## AgSbTe3 (P21/m)
r2SCAN+rVV10 results
net moment: 0.00 μB/atom

## L12-ordered CrPt$_3$, (001)-plane biaxial strain: +1.5%
WC results
net moment: 0.66 μB/atom
observed: unstrained CrPt3 (Cu3Au type, Pm-3m): saturation moment per atom 0.545 μB (0 K, ordered state)

## wurtzite CdS (P63mc)
HSE results
net moment: 0.00 μB/atom

## Mg12CdZn23O36 (Cm)
r2SCANh results
net moment: 0.00 μB/atom

## CrFe$_6$Mo$_2$Si$_3$ (Immm, #71)
OFR2 results
net moment: 0.47 μB/atom

## As$_{11}$Si$_2$ (P2/m, #10)
r2SCAN+rVV10 results
net moment: 0.00 μB/atom

## CeLaLi2F8 (I-4, no. 82)
r2SCAN+U results
net moment: 0.08 μB/atom

## Co$_2$SnZr (P6$_3$/mmc, #194)
r²SCAN results
net moment: 0.00 μB/atom
observed: Co2SnZr (Fm-3m): saturation moment per atom 0.4525 μB

## Pt$_2$SSe (P$\bar{4}$m2, #115)
HSE results
net moment: 0.00 μB/atom

## Ba$_3$Cu$_2$Rh$_4$ (C2/m, #12)
r²SCAN results
net moment: 0.00 μB/atom

## Ni$_6$Pt$_2$V (C2/m, #12)
r²SCAN results
net moment: 0.38 μB/atom

## NiTe$_6$V$_2$ (C2/m, #12)
r2SCAN+rVV10 results
net moment: 0.00 μB/atom

## TaWSi4 (P6422)
r²SCAN results
net moment: 0.00 μB/atom

## Co$_2$FeO$_6$Sb (R3, #146)
r2SCAN+U results
net moment: 0.10 μB/atom

## CuF$_6$V (I4/mmm, #139)
r²SCAN results
net moment: 0.00 μB/atom

## AlC$_2$Cr$_2$Ti (P6$_3$/mmc, #194), at a pressure of 10 GPa
HSE results
net moment: 0.68 μB/atom

## Cu$_2$O$_{11}$Pa$_4$ (C2/c, #15)
HSE results
net moment: 0.00 μB/atom

## LaMnO3 (P63/mmc)
r2SCAN+U results
net moment: 0.00 μB/atom

## Ag$_2$Ba$_3$Si$_2$Te$_8$ (I$\bar{4}$2d, #122)
r2SCAN+rVV10 results
net moment: 0.00 μB/atom

## CoNi$_2$W (I4/mmm, #139), (100)-oriented surface, 5.2 Å thin film
r²SCAN results
net moment: 0.41 μB/atom

## O$_{11}$V$_2$W$_2$ (C2/m, #12)
r2SCAN+U results
net moment: 0.00 μB/atom

## Cr$_3$Pd$_{12}$V (P4/mmm, #123)
r²SCAN results
net moment: 0.00 μB/atom

## LaMoO$_4$ (C2/c, #15)
r2SCAN+U results
net moment: 0.00 μB/atom

## C$_2$Ce$_2$Cl (C2/c, #15)
r²SCAN results
net moment: 0.00 μB/atom